Computed values

Formula; Space group; System; Functional; Remark; Result; experiment
WNbTaHfSi2; Cm; -; PBEsol+DMFT; -; electronic heat capacity coefficient γ 7.104 mJ/(mol K²); -
Au4TiMg; Cmmm; -; r2SCAN; -; "energy above hull 0.0 meV/atom; cohesive energy 3.86 eV/atom; states at Fermi level 0.36 per eV per atom; unenhanced Sommerfeld coefficient 5.04 mJ/(mol K²); density 13.98 g/cm³; formation energy with spin-orbit coupling -0.534 eV/atom"; -
Ni2Se3; R-3m; constrained to the Pd2Se3 lattice; PBEsol+DMFT; -; electronic heat capacity coefficient γ 9.910 mJ/(mol K²); -
alpha-ThSi2-type LaSi2; I41/amd; -; r2SCAN, harmonic; -; "ratio of the lowest phonon gap's upper edge to its lower (1 if there is no gap) by r2SCAN 1.08; zero-point energy by r2SCAN 37.7 meV per atom; vibrational entropy at 298 K by r2SCAN 90.3 J/(mol K)"; -
Hf2VSe6; P-31m; -; PBEsol+DMFT; -; electronic heat capacity coefficient γ 48.942 mJ/(mol K²); -
VAs; Cmcm; -; r2SCAN; -; "isochoric heat capacity (50 K) 8.0 J/(mol K); isochoric heat capacity (100 K) 25.8 J/(mol K); isochoric heat capacity (200 K) 41.2 J/(mol K); isochoric heat capacity (298 K) 45.6 J/(mol K); isochoric heat capacity (600 K) 48.8 J/(mol K); isochoric heat capacity (1000 K) 49.4 J/(mol K)"; -
PdAu; Pmmn; constrained to the AuCu lattice; PBEsol+DMFT; -; electronic heat capacity coefficient γ 2.340 mJ/(mol K²); -
CuBiOS; P4/nmm; -; r2SCAN; -; "vibrational entropy (50 K) 21.2 J/(mol K); vibrational entropy (100 K) 54.0 J/(mol K); vibrational entropy (200 K) 104.0 J/(mol K); vibrational entropy (298 K) 138.8 J/(mol K); vibrational entropy (600 K) 204.8 J/(mol K); vibrational entropy (1000 K) 255.2 J/(mol K)"; -
Al2Co2RhRuTi2; P-4m2; -; PBEsol+DMFT; -; electronic heat capacity coefficient γ 13.920 mJ/(mol K²); -
Al2SrP2; P63/mmc; -; PET-OMAD-S (machine-learned potential); -; "lowest optical phonon at the zone centre (negative if imaginary) 56.20 cm⁻¹; mean linear thermal expansion coefficient at 300 K 8.842 10⁻⁶/K; thermal expansion coefficient across the c axis at 300 K 7.798 10⁻⁶/K; thermal expansion coefficient along the c axis at 300 K 10.93 10⁻⁶/K; mean Grüneisen parameter at 300 K 1.043; heat capacity at constant pressure at 300 K 111.70 J/(mol K)"; -
CuScSi; Pnma; -; r2SCAN; -; "energy above hull 0.0 meV/atom; cohesive energy 4.89 eV/atom; states at Fermi level 0.30 per eV per atom; unenhanced Sommerfeld coefficient 2.10 mJ/(mol K²); density 4.87 g/cm³"; density = 4.81 g/cm³ (TiNiSi type, X-ray density, X-ray diffraction)
Mg2CaSbN; P4/mmm; -; r2SCAN; -; "isochoric heat capacity (50 K) 24.5 J/(mol K); isochoric heat capacity (100 K) 60.0 J/(mol K); isochoric heat capacity (200 K) 96.5 J/(mol K); isochoric heat capacity (298 K) 110.0 J/(mol K); isochoric heat capacity (600 K) 120.5 J/(mol K); isochoric heat capacity (1000 K) 123.0 J/(mol K)"; -
GaAg2Mg; P4/mmm; -; r2SCAN; -; "energy above hull 42 meV/atom; cohesive energy 2.66 eV/atom; states at Fermi level 0.25 per eV per atom; unenhanced Sommerfeld coefficient 2.36 mJ/(mol K²); density 7.38 g/cm³"; -
SnAlAgTe4; I-4; -; r2SCAN+rVV10; -; "isochoric heat capacity (50 K) 85.4 J/(mol K); isochoric heat capacity (100 K) 130.2 J/(mol K); isochoric heat capacity (200 K) 159.6 J/(mol K); isochoric heat capacity (298 K) 167.3 J/(mol K); isochoric heat capacity (600 K) 172.9 J/(mol K); isochoric heat capacity (1000 K) 173.6 J/(mol K)"; -
Ir8BaP4; I4/m; -; r2SCAN; -; "energy above hull 29 meV/atom; cohesive energy 6.16 eV/atom; states at Fermi level 0.35 per eV per atom; unenhanced Sommerfeld coefficient 10.8 mJ/(mol K²); density 13.98 g/cm³; formation energy with spin-orbit coupling -0.560 eV/atom"; -
D019 Ir3Mo; -; -; r2SCAN; -; "vibrational entropy (50 K) 8.4 J/(mol K); vibrational entropy (100 K) 38.4 J/(mol K); vibrational entropy (200 K) 92.4 J/(mol K); vibrational entropy (298 K) 128.8 J/(mol K); vibrational entropy (600 K) 196.8 J/(mol K); vibrational entropy (1000 K) 247.2 J/(mol K)"; -
SnCu2Y2Si; P-6m2; -; r2SCAN; -; "energy above hull 67 meV/atom; cohesive energy 4.63 eV/atom; states at Fermi level 0.34 per eV per atom; unenhanced Sommerfeld coefficient 4.86 mJ/(mol K²); density 6.15 g/cm³; formation energy with spin-orbit coupling -0.643 eV/atom"; -
Sr2RhPt3Sn4; P-4m2; -; r2SCAN; -; "energy above hull 14 meV/atom; cohesive energy 4.73 eV/atom; states at Fermi level 0.55 per eV per atom; unenhanced Sommerfeld coefficient 12.9 mJ/(mol K²); density 9.73 g/cm³; formation energy with spin-orbit coupling -0.795 eV/atom"; -
IrRhSrGe2; I-4m2; ε_biax = +1.5% in the (110) plane; PBEsol+DMFT; -; electronic heat capacity coefficient γ 3.075 mJ/(mol K²); -
In8AgSr2; P4/mmm; -; r2SCAN; -; "energy above hull 72 meV/atom; cohesive energy 2.64 eV/atom; states at Fermi level 0.50 per eV per atom; unenhanced Sommerfeld coefficient 12.9 mJ/(mol K²); density 6.73 g/cm³"; -
Ca3LaPd8; R3m; -; r2SCAN; -; "energy above hull 4 meV/atom; cohesive energy 4.33 eV/atom; states at Fermi level 0.62 per eV per atom; unenhanced Sommerfeld coefficient 17.5 mJ/(mol K²); density 8.03 g/cm³"; -
Ru3VTa4; P4/mmm; -; r2SCAN; -; "energy above hull 5 meV/atom; cohesive energy 7.32 eV/atom; states at Fermi level 0.50 per eV per atom; unenhanced Sommerfeld coefficient 9.44 mJ/(mol K²); density 14.37 g/cm³; formation energy with spin-orbit coupling -0.408 eV/atom"; -
Cu3Au2; C2/m; -; r2SCAN; -; "energy above hull 18 meV/atom; cohesive energy 3.74 eV/atom; states at Fermi level 0.27 per eV per atom; unenhanced Sommerfeld coefficient 3.20 mJ/(mol K²); density 13.83 g/cm³; formation energy with spin-orbit coupling -0.044 eV/atom"; -
Pb-doped Ni3In7 (Pb on 7/14 In sites); -; -; r2SCAN; it fails the test of stability; "volume change on forming from the elements -8.79 %; heat of formation 0.00999 eV/atom; energy above competing phases 0.16 eV/atom"; -
Ca3Pd2Sn3; C2/m; -; r2SCAN; -; "energy above hull 78 meV/atom; cohesive energy 3.77 eV/atom; states at Fermi level 0.44 per eV per atom; unenhanced Sommerfeld coefficient 8.24 mJ/(mol K²); density 5.73 g/cm³; formation energy with spin-orbit coupling -0.742 eV/atom"; -
Pt2Ti; I4/mmm; -; PBEsol+DMFT; -; electronic heat capacity coefficient γ 5.706 mJ/(mol K²); -
Pd2SrGe2; I4/mmm; -; PBEsol+DMFT; -; electronic heat capacity coefficient γ 6.270 mJ/(mol K²); -
In2Ir2NiFeTi2; P-4m2; -; r2SCAN; -; "energy above hull 106 meV/atom; cohesive energy 5.16 eV/atom; states at Fermi level 0.49 per eV per atom; unenhanced Sommerfeld coefficient 9.36 mJ/(mol K²); density 11.3 g/cm³; formation energy with spin-orbit coupling -0.441 eV/atom"; -
W2Yb2C3; C2/m; -; r2SCAN; -; "energy above hull 0.0 meV/atom; cohesive energy 6.39 eV/atom; states at Fermi level 1.03 per eV per atom; unenhanced Sommerfeld coefficient 17.01 mJ/(mol K²); density 12.14 g/cm³; formation energy with spin-orbit coupling -0.287 eV/atom"; -
WPuB4; Pbam; -; r2SCAN; -; "energy above hull 0.0 meV/atom; cohesive energy 6.53 eV/atom; states at Fermi level 0.39 per eV per atom; unenhanced Sommerfeld coefficient 5.52 mJ/(mol K²); density 12.18 g/cm³; formation energy with spin-orbit coupling -0.551 eV/atom"; -
Pb4NaCs3; Cmcm; -; r2SCAN; -; "isochoric heat capacity (50 K) 149.6 J/(mol K); isochoric heat capacity (100 K) 182.4 J/(mol K); isochoric heat capacity (200 K) 194.4 J/(mol K); isochoric heat capacity (298 K) 197.6 J/(mol K); isochoric heat capacity (600 K) 199.2 J/(mol K); isochoric heat capacity (1000 K) 199.2 J/(mol K)"; -
SnO2; Pbcn; -; r2SCAN; -; "volume at 300 K 12.10 Å³/atom; density at 300 K 6.89 g/cm³; static bulk modulus 194 GPa; bulk modulus at 0 K 190 GPa; bulk modulus at 300 K 189 GPa; heat capacity at constant pressure at 300 K 55.8 J/(mol K)"; "SnO2 (P42/mnm): volume = 11.91 Å³/atom (diffraction), bulk modulus = 205 GPa; SnO2 (cassiterite, P42/mnm): heat capacity = 52.59 J/(mol K) (298 K); SnO2 (tetragonal, P42/mnm): density = 6950 kg/m³ (293 K)"